DFT-r2SCAN predicts that CsSnPO4 [P-3] has a net spin moment of 0.0 μ_B/atom.
DFT-r2SCAN gives Ti2Cu2In [P4/mbm] a ρ_calc of 7.19 g/cc, a signed distance to the hull of all other phases (positive above) of 34 meV atom⁻¹, a cohesive energy of the solid of 4.10 eV per atom and a DOS at E_F of 0.25 per eV per atom.
DFT-PBEsol gives ZrTi₂C₃ [P3̄m1, trigonal] an electron-phonon resistivity at 300 K of 15 uOhm cm.
BLYP predicts that c-boron nitride (biaxial ε_∥ = +2%, (001) plane) has an effective mass of electrons of 0.41 m_e.
r²SCAN+rVV10 predicts that TlLuTeSe [R3m] has a computed smallest valence-to-conduction band separation at the same k-point of 2.15 eV.
r²SCAN+rVV10 predicts that Ga₃Te₄Cl [P2₁/m, monoclinic] has a formation energy of -0.5 eV per atom.
PET-OMat, quasi-harmonic to first order (on a structure that the potential relaxed and DFT didn't) predicts that Mn₂CoNiO₆ [R3, rhombohedral] has an α_L (directional avg., 300 K, ML potential) of 7.9 ×10⁻⁶ K⁻¹, a mean α_L (ML potential, 300–1000 K) of 9.8 ×10⁻⁶ K⁻¹, a MLIP-predicted mode-averaged Gruneisen parameter at room temperature of 1.23, an axial thermal expansivity along a at room temperature using a machine-learned force field of 10.7 ×10⁻⁶ K⁻¹, an α_b (300 K, MLIP) of 10.7 ×10⁻⁶ K⁻¹ and an α_c (300 K, MLIP) of 2.5 ×10⁻⁶ K⁻¹.
VASP (PBEsol with hybrid band edges) gives InAs with 47% GaAs, doped with 10^16.1 cm⁻³ Zn, grown at 500 °C with anion share 0.2 and 10^−1 bar of hydrogen, annealed at 400 °C a log10 of the free hole concentration p in cm⁻³ of 16.10, an acceptor ionization energy E_A of 0.0190 eV, a decimal logarithm of the solubility in atoms per cubic centimetre of 18.79 and a dopant supersaturation of -0.703 eV.
DFT-r2SCAN predicts that IrY₂ [Pnma, orthorhombic] has a root-mean-square Fermi speed ⟨v_F²⟩^(1/2) of 2.55 10⁵ m/s.
Experimentally, Au3CsSe2 (P-3m1) has a volume of 29.64 Å³/atom (diffraction). DFT-PBEsol gives Au₃CsSe₂ [P3̄m1, trigonal] a volume of 30 Å³/atom.
When MgH2 (P42/mnm) is measured, the density is 1.44 g/cm³. r²SCANh predicts that gamma-MgH2 [Pbcn] has a computed smallest valence-to-conduction band separation at the same k-point of 5.05 eV, a ρ_calc of 1.48 g/cc and a signed distance to the hull of all other phases (positive above) of -272 meV atom⁻¹.
DFT-r2SCAN predicts that ThCeN₂Te [I4mm, tetragonal] has a net spin moment of 0.0 μ_B/atom.
Experiment gives W (Im-3m) a bulk modulus of 311 GPa (293 K). DFT-PBEsol predicts that W (tungsten) has a B_0 of 327 GPa.
WC gives VTa₃ [Fm3̄m, cubic] a computed band gap of 0.0 eV.
PBE+D3(BJ) predicts that MoWS₂Te₂ [P6̄m2, hexagonal] has a minimum optical phonon frequency ω_min at the Γ point (imaginary modes negative) of 35.23 cm⁻¹.
DFT-PBEsol gives LiInSe₂ (lithium indium diselenide) [R3̄m, rhombohedral] a minimum optical phonon frequency ω_min at the Γ point (imaginary modes negative) of 79.78 cm⁻¹.
DFT-r2SCAN gives KMnFeAs2 [P42/mmc] a formation energy of -0.5 eV per atom.
r²SCAN, from the optical spectrum gives Al₇TiB₄ [P3̄m1, trigonal] an intraband plasma energy ħω_p of 6.56 eV.
DFT (LDA) gives rock-salt lanthanum phosphide [Fm3̄m, cubic] a density of states within about 0.4 eV of the Fermi energy of 0.218 states/eV per atom.
DFT-PBEsol predicts that antiperovskite InNi₃N (remark: doubtful) has an electron-phonon resistivity at 300 K of 32 uOhm cm.
r²SCAN+rVV10 gives Cu2MnTe2 [C2/c] a ρ_calc of 6.28 g/cc, a signed distance to the hull of all other phases (positive above) of 25 meV atom⁻¹ and a cohesive energy of the solid of 3.58 eV per atom.
Measurements on Cu0.5Fe0.5Cr2S4 (alloy, spinel, Fd-3m) find a Curie temperature of 340 K (approximate, earlier report). r²SCAN linear response, Monte Carlo gives CuFeCr4S8 [F-43m] a T_C (linear response) of 348 K.
Experimentally, La (Fm-3m) has a volume of 37.30 Å³/atom (diffraction). DFT-r2SCAN predicts that hexagonal close-packed lanthanum (initial structure: hcp) has a volume of 38 Å³/atom.
PBE+D3(BJ) predicts that a sheet of HfSSe [P3m1] (3 layers) has an energy of cleavage of 0.4 J/m2.
DFT-r2SCAN gives TiTaC2 [P4/mmm] a formation energy of -1.0 eV per atom.
DFT-r2SCAN predicts that vlasovite (ZrNa₂Si₄O₁₁) [C2/c, monoclinic] has a net spin moment of 0.0 μ_B/atom.
Stillinger-Weber (force field) gives Hg₃STe₂ [I4̄m2, tetragonal] a Voigt–Reuss–Hill shear modulus of 16.18 GPa, a Hill-averaged Young's modulus of 43.71 GPa, a C11 of 70.90 GPa, a C12 of 33.69 GPa, a C13 of 41.26 GPa and a C33 of 65.20 GPa.
In experiments on AuRbBr3 (C2/m), the volume is 33.93 Å³/atom (diffraction). DFT-r2SCAN gives AuRbBr₃ [C2/m, monoclinic] a volume of 34 Å³/atom.
r²SCAN+rVV10 predicts that BaPbF₆ (barium hexafluoroplumbate) [C2/m, monoclinic] has a ρ_calc of 6.68 g/cc, a signed distance to the hull of all other phases (positive above) of 13 meV atom⁻¹ and a cohesive energy of the solid of 4.33 eV per atom.
DFT-r2SCAN predicts that SnIrNbLi [F4̄3m, cubic] has a G of 52 GPa and a modulus of elasticity of 140 GPa.
Experimentally, Fe2SrO4 (P21/c) has a volume of 14.32 Å³/atom (diffraction). r²SCAN+U gives Fe₂SrO₄ [R32, rhombohedral] a volume of 20 Å³/atom.
r²SCAN+D3 gives GaBaSiH [P3m1, trigonal] a ρ_calc of 4.81 g/cc.